Simulation summary

Q: What does an estimate of Eu²⁺'s light (r²SCAN+U ΔSCF and a learned potential's force constants) give for SrSiF6 (R-3m)?
A: The est. emission FWHM (Eu²⁺, 300 K) is 213 meV.

Q: What does an estimate of Eu²⁺'s light (r²SCAN+U ΔSCF and a learned potential's force constants) give for inverse perovskite LiSrF$_3$?
A: The est. emission FWHM (Eu²⁺, 300 K) is 180 meV.